Calculated properties

Crystal & Symmetry & Case & Method & Remark & Result & experiment \\
\hline
Y₂SiTe & R3̄m & - & r2SCAN meta-GGA & - & density ρ 5.02 g cm⁻³; E_hull (compound itself excluded from the hull) 10 meV per atom; atomisation energy per atom 5.10 eV atom⁻¹; D(EF) 0.11 per eV per atom & - \\
Zn₂Ge₂Te₅ & P3̄m1 & (101̄2) surface & r2SCAN+rVV10 & - & surface energy σ 0.33 J/m² & - \\
C₂₀H₁₂N₂O₂ & P1̄ & - & r2SCAN+rVV10 & - & bulk modulus K 15 GPa & - \\
YIr2Ga5 & Immm & - & r2SCAN meta-GGA & - & G-modulus 29.6 GPa; modulus of elasticity in tension 81.6 GPa; Poisson's ratio 0.38; density ρ 9.72 g cm⁻³; bulk modulus B 109 GPa; universal anisotropy 2.5 & - \\
MoSbBi & I4/mmm & ε_biax = +1% in the (001) plane & DFT-LDA & - & density of states N(E) averaged over approximately EF ± 0.2 eV 0.576 states/eV per atom & - \\
magnesium aluminum sulfide MgAl₂S₄ & R3̄m & - & BEEF-vdW & - & average volume per atom 21.6 A^3/atom & MgAl2S4 (Pnma): volume 19.10 Å³/atom (diffraction) \\
Ba₂CuO₂F₂ & I4/mmm & calculated at 300 K & r2SCAN meta-GGA & - & phonon thermal conductivity along the a axis 4.4 W m⁻¹ K⁻¹; b-axis lattice thermal conductivity 4.4 W m⁻¹ K⁻¹; lattice thermal conductivity along the c axis 1.8 W m⁻¹ K⁻¹ & - \\
PtSi₃ in contact with a-Al₂O₃ & - & - & r2SCAN meta-GGA & a learned potential made the glass & separated-electrode WF 4.74 eV; unrelaxed work of separation 1.83 J/m² & - \\